When V2O5 (Pmmn) is measured, the static permittivity is 14. At the r2SCAN and r2SCAN+rVV10 level, vanadium pentoxide (P21/c) shows a static permittivity of 17.3. According to r2SCAN, MoO3 (P4/nmm) has a field gradient Vzz (Mo) of 14.1 ×10²¹ V/m², a field gradient's asymmetry (Mo) of 0.00, a quadrupole coupling size (Mo) of 7.52 MHz and a highest NQR line (Mo) of 2.26 MHz. Measurements on unstrained SiO2 (P42/mnm) find an optical gap of 8.75 eV (single crystal, 290 K, optical absorption threshold). According to HSE06, beta-cristobalite silica (I-42d) ((001)-plane biaxial strain: +1.6%, cell clamped out of plane) has a calculated smallest direct gap of 7.453 eV, an energy relative to the unstrained cell of 0.733 meV/atom and a mean in-plane stress, positive in tension of 0.986 GPa. At the LAK level, In2Al2AsSb3 (R3m) (remark: doubtful: it includes the strain energy of another functional's geometry) shows an energy of formation of -0.27 eV/atom. At the HSEsol level, Nb2CoAl4 (Cm) (spins alternating (010) planes) shows a calculated band gap of 0.00 eV. According to r2SCAN, Nb3Si2 (P4/mbm) (at 300 K) (remark: metallic, and in good metals electrons carry most of the heat; the lattice part leaves out scattering by electrons, so may be too high) has an electronic thermal conductivity by Wiedemann Franz at 300 K of 16 W/(m K), a lattice thermal conductivity of 20 W/(m K), an isotopically pure lattice thermal conductivity of 21 W/(m K), a lattice thermal conductivity in 100 nm grains of 11 W/(m K), a lattice thermal diffusivity of 9.0 mm²/s, an isochoric heat capacity of 2.28 MJ/(m³ K) and a heat capacity weighted anharmonic linewidth percent of frequency of 0.41. At the HSEsol+SOC level, the (100) surface of YTaGe (P4/nmm) (6.0 Å film) shows a calculated band gap of 0.00 eV. According to r2SCAN, Pa8HfS17 (C2/m) has a net spin moment (with spin-orbit coupling) of 9.11 μB per formula unit. According to r2SCAN+rVV10, Rb2NaAlSb2 (Ibam) has a field gradient Vzz (Sb) of -15.2 ×10²¹ V/m², a field gradient's asymmetry (Sb) of 0.20, a quadrupole coupling size (Sb) of 199 MHz and a highest NQR line (Sb) of 59.4 MHz. When SrPdSn3 (I4mm) is measured, the volume is 25.77 Å³/atom (diffraction). According to PBEsol, SrPdSn3 (I4mm) has a volume of 25.7 Å³/atom. According to r2SCAN+rVV10, the interface between zinc(0001) and carbon(001) (diamond type) (remark: this method failed its lab check) has a work of separation of 1.91 J/m², a work of adhesion (at most twice the metal's surface energy) of 1.15 J/m² and a contact angle of 0 degrees. According to HSEsol, Fe substituting for In in Sc2InSe (P63/mmc) (1 in 8) has a density of states within about 0.4 eV of the Fermi level of 0.427 states/eV per atom, a spin polarisation near the Fermi level of 3.04 %, a net spin moment of the cell of 0.548 μB and a largest spin moment on one atom of 3.005 μB.